Calculated properties

C16H15N3O [P-1]; r2SCAN+rVV10; average Bader volume of C 10.4 Å^3; average Bader volume of H 5.7 Å^3; average Bader volume of O 17.9 Å^3; average Bader volume of N 15.6 Å^3
Ba<sub>2</sub>GaSbO [P2<sub>1</sub>/m, #11]; r2SCAN+rVV10 and r2SCAN; centre of the most intense infrared absorption band 479 cm⁻¹; integrated intensity of the strongest infrared absorption band 863 km/mol; infrared intensity sum 2300 km/mol; highest polar LO phonon frequency 517 cm⁻¹
BeO [P4<sub>2</sub>/mnm, #136], (100) biaxial strain, ε = +2%; SCAN; threshold energy for strong absorption (10 per micrometer) 8.579 eV; reflectivity R(λ = 589 nm) 6.365 %; index of refraction n for 589 nm light 1.675; imaginary part of the refractive index at 589 nm 0.000; index of refraction n for 193 nm light 1.810; imaginary part of the refractive index at 193 nm 0.000; vs experiment: unstrained BeO (bromellite (wurtzite type), P63mc): refractive index = 1.719 (at 589 nm)
Fe<sub>7</sub>ZnAl<sub>4</sub> [P-3m1, #164]; r²SCAN; magnetisation μ<sub>0M</sub> 1.31 T
RhNaRb₂F₆ [Fm-3m], (110)-oriented surface, film 9.0 angstroms in thickness; HISS; valence band maximum below the vacuum level 7.6 eV
Lu<sub>2</sub>Si<sub>2</sub>O<sub>7</sub> [C2/m, #12], Lu self-interstitial (Lu<sub>i</sub>); r2SCAN with HSE06 band edges (remark: further charges may be stable); (+3/+2) CTL above the VBM 4.25 eV; (+3/+2) CTL below the CBM 2.29 eV; (+2/+1) CTL above the VBM 5.11 eV; (+2/+1) CTL below the CBM 1.43 eV
TlPrP2Se6 [P21/c]; r2SCAN+rVV10; average electron effective mass 1.40 m_e
Na2TiS3 [C2/m]; r²SCAN; formation energy per atom -1.5 eV/atom
Sc2CoNi2 [Immm]; r2SCAN+SOC; magnetocrystalline anisotropy constant 0.0085 MJ/m³; magnetocrystalline energy 0.0040 meV per magnetic atom
Cs<sub>2</sub>NiMnS<sub>4</sub> [Fddd, #70]; r2SCAN+rVV10; volume per atom 28 Å3/atom
InGa<sub>2</sub>AlO<sub>6</sub> (0 0 1) [C2/c, #15], top layer O, then 2 O; r²SCAN; occupied surface-state level above the bulk VBM 0.49 eV; depth of empty surface states below the conduction band minimum 0.10 eV; directionally averaged tensile surface stress 1.6 N/m
Sc2S3 [C2/m], electrons; HSE06+SOC; thermoelectric power at 900 K and a carrier density of 1e+18 cm⁻³ -656 μV/K; thermoelectric power at 900 K and a carrier density of 1e+19 cm⁻³ -458 μV/K; thermoelectric power at 900 K and a carrier density of 1e+20 cm⁻³ -264 μV/K; thermoelectric power at 900 K and a carrier density of 1e+21 cm⁻³ -96 μV/K
RhSnS [P21/c]; r²SCAN; rms displacement of S along the a axis at 298 K 0.070 Å; rms vibrational amplitude of S in the b direction at 298 K 0.067 Å; r.m.s. amplitude of thermal vibration of S along the c-axis at T = 298 K 0.068 Å
CoSc<sub>2</sub>IrO<sub>8</sub> [Cmmm, #65], Mössbauer hyperfine parameters of 193Ir; r²SCAN; iridium isomer shift referenced to metallic iridium 1.35 mm/s
La<sub>2</sub>Cu<sub>2</sub>Sn<sub>3</sub> [Cmcm, #63]; r²SCAN (remark: metallic, and in good metals electrons carry most of the heat); ratio of bulk to shear moduli (K/G) 1.61; longitudinal sound velocity 4.23 km/s; v<sub>t</sub> 2.46 km/s; average sound speed v<sub>avg</sub> 2.73 km/s; T<sub>Debye</sub> 281 K; minimum lattice thermal conductivity 0.61 W/m-K
Hf21TlGe2C14Sb12 [R-3]; r²SCAN; bulk modulus B<sub>0</sub> 46 GPa
C<sub>4</sub>H<sub>18</sub>B<sub>10</sub>N<sub>2</sub> [C2/c, #15]; r2SCAN+rVV10; energy above hull (E<sub>hull</sub>) 253 meV per atom; atomization energy per atom 4.36 eV/atom; mass density 1.16 g/cm3
CoNbTe2 [P21/c]; r2SCAN+rVV10; bare intraband plasma frequency ħω_p 1.43 eV; minimum unscreened plasma energy over polarizations 0.83 eV; lowest-energy plasmon 19.17 eV; α<sub>s</sub> (opaque sample) 56 %; fraction of daylight transmitted by a 10-nm-thick film 29 %; spectral width of the indefinite-permittivity range 0.00 eV
Mg2Er [I41/amd]; r2SCAN+SOC; density of states within about 0.4 eV of the Fermi energy 1.730 states/eV per atom; max. atomic spin moment m<sub>s</sub> 2.661 μ_B; maximum magnitude of the site-projected orbital moment 1.105 μ_B; vs experiment: Mg2Er (P63/mmc): ordered moment = 7.6 μB (for Er, 3.7 K, neutron powder diffraction)
La<sub>2</sub>Zr<sub>3</sub>Si<sub>4</sub> [P2<sub>1</sub>/c, #14]; r²SCAN; elastic stiffness C11 182 GPa; elastic stiffness C12 68.2 GPa; elastic stiffness C13 57.1 GPa; elastic stiffness C22 177 GPa; elastic stiffness C23 57.2 GPa; elastic stiffness C33 192 GPa
ZrTa<sub>3</sub>Si<sub>4</sub>Te<sub>4</sub> [I4mm, #107], +2.4% (001) biaxial strain, out-of-plane dimension fixed; r2SCAN+D3(BJ); softest optical mode frequency at q = 0 (negative if unstable) 68.97 cm⁻¹
Sb2S2Te, sheet, two layers, parallel, S over Te; r2SCAN+D3(BJ); interlayer binding energy of the bilayer 0.310 J m⁻²
BiCr<sub>4</sub>Se<sub>8</sub> [R-3m, #166]; r²SCAN; Bi-site V<sub>zz</sub> -16.6 ×10²¹ V/m²; electric field gradient asymmetry η at the bismuth nucleus 0.00; absolute value of the nuclear quadrupole coupling constant of bismuth 170 MHz; maximum bismuth nuclear quadrupole resonance (NQR) frequency 28.3 MHz
Cs<sub>2</sub>Cu<sub>3</sub>HfF<sub>12</sub> [R-3m, #166]; HSE06 (remark: not the ground state; doubtful); calculated widest DOS gap near the Fermi level E<sub>F</sub> 4.246 eV
Ba2GdNpO6 [Fm-3m]; r²SCAN; NN Np–O separation 2.13 Å; NN Gd–O separation 2.26 Å; NN Ba–O separation 3.10 Å
monoclinic YNbO<sub>4</sub>; HSE06; formation energy per atom -3.3 eV/atom
MnCo4Al5 [P4/mmm]; r²SCAN; frequency-pressure slope of the highest phonon mode 2.4 cm-1/GPa; mode gamma of the highest-energy phonon 0.86; lowest Grüneisen parameter among modes from 50 cm-1 upward 0.86; K 148 GPa
NbSBr<sub>3</sub> [C2/c, #15]; r2SCAN+rVV10; n(Nb 4d) per atom summed over filled states 3.8; n(S 3p) per atom summed over filled states 4.0; occupied S 3p band center relative to the valence band maximum -4.28 eV; n(Br 4p) per atom summed over filled states 5.3; occupied Br 4p band center relative to the valence band maximum -2.88 eV
D022 TiAl3 [I4/mmm]; LAK; formation energy per atom -0.4 eV/atom; vs experiment: formation enthalpy = -145.2 kJ/mol (from fcc Al and alpha-Ti)
FrMnBr<sub>3</sub> [P6<sub>3</sub>/mmc, #194]; r2SCAN+U+rVV10 shifted to the HSE06 gap; absorption threshold for vertical transitions at α = 1 μm⁻¹ 4.77 eV; calculated absorption edge offset above E<sub>g</sub> 0.05 eV; absorption threshold for vertical transitions at α = 10 μm⁻¹ 4.92 eV; direct contribution to the absorption coefficient at 589 nm 0.00 per μm; ideal solar cell efficiency for a 0.5 μm thick absorber with direct absorption only 0.0 %
Rb<sub>3</sub>SnBr<sub>6</sub> [R-3, #148]; r2SCAN+rVV10; Rb-site V<sub>zz</sub> -2.81 ×10²¹ V/m²; electric field gradient asymmetry η at the rubidium nucleus 0.54; absolute value of the nuclear quadrupole coupling constant of rubidium 9.07 MHz; maximum rubidium nuclear quadrupole resonance (NQR) frequency 4.75 MHz
Sr2EuSe3 [P-3m1]; r2SCAN+rVV10; reflectivity at 450 nm 19 %; reflectivity at 550 nm 17 %; reflectivity at 633 nm 16 %; reflectivity at 650 nm 16 %